Computed values

Ag3 F7 Ni1 (C2/m, monoclinic) | r²SCAN+U (remark: has imaginary modes) | most imaginary phonon frequency: -93 cm-1
Ag3 Fe1 O8 V2 (C2/c, monoclinic) | HSE06 | calculated least direct gap: 2.86 eV
F5 K1 Re1 (C2/c, monoclinic) | r2SCAN | volume: 18.8 Å³/atom
Fe1 Ga3 (P4_2/mnm, tetragonal) | PET-OMat (a learned potential that was trained on PBE), at its own relaxed structure and not DFT's | volume: 16.1 Å³/atom [experiment: volume = 16.07 Å³/atom (diffraction)]
Cu3GaS4 (I-42m) | PBEsol | lowest optical phonon at the zone centre (negative if imaginary): 94.67 cm⁻¹ | resistivity from phonons at 300 K (in the basal plane): 25.52 μΩ cm | resistivity from phonons at 300 K (along c): 25.30 μΩ cm | electron-phonon coupling constant λ: 0.355 | electrons' mean free path at 300 K: 6.607 nm
Fe3 Ta1 (R-3m, rhombohedral) | r2SCAN | formation energy: 0.01 eV/atom
Ag2Zn (I4/mmm), (101) surface, ending in Ag over Zn | r2SCAN | outer atoms move out from slab middle (Ag): -0.13 Å
Ag5 Ga1 Mg1 (P4/mmm, tetragonal) | r2SCAN | plasma frequency: 7.73 eV | rms Fermi velocity: 11.8 ×10⁵ m/s | resistivity times mean free path: 10.2 ×10⁻¹⁶ Ω m² | lowest plasma frequency: 7.49 eV | highest plasma frequency: 7.84 eV | resistivity times mean free path along best axis: 9.82 ×10⁻¹⁶ Ω m²
Ba1 Si1 Sr1 (Pnma, orthorhombic), calculated at 600 K | r2SCAN | frequency below which heat is carried (50%): 29 cm-1 | frequency below which heat is carried (90%): 90 cm-1
Mn3 Pt1(001) slab (P-4m2, tetragonal), top layer Mn, then Mn and, on the other side, top layer MnPt, then Mn | r2SCAN | mean surface energy: 1.91 J/m² | mean tensile surface stress averaged over directions: 0.7 N/m
Ag4 Ga1 Zn1 (Pmm2, orthorhombic) | r2SCAN | quadrupole coupling size (Ga): 18.1 MHz | highest NQR line (Ga): 9.11 MHz
Dy2 N1 Pb1 (P6_3/mmc, hexagonal) | r2SCAN | shear modulus: 58 GPa | Young's modulus: 145 GPa
Ga1 La3 O6 (Cmc2_1, orthorhombic), Zr_La, site 4a: 0 0.11 0 | HSE06 | transition level above valence band (+1/-1): 4.22 eV | transition level below conduction band (+1/-1): 1.26 eV
Bi3 La1 Se6 (P2_1/m, monoclinic), Pr_La, optimal growth conditions for forming the defect | r²SCAN+rVV10 with HSE06 band edges | formation energy with Fermi level in mid gap: 0.03 eV
LaBiS (I4/mmm) | r²SCAN+rVV10 | states at the Fermi level per eV per atom of its element (La 5d): 0.075 | states at the Fermi level per eV per atom of its element (La 4f): 0.013 | states at the Fermi level per eV per atom of its element (Bi 6s): 0.023 | states at the Fermi level per eV per atom of its element (Bi 6p): 0.14 | states at the Fermi level per eV per atom of its element (S 3p): 0.007
Ca1 Cl8 Li2 Np1 (P-1, triclinic) | r²SCAN+rVV10 | site moments (Np): 2.85 μB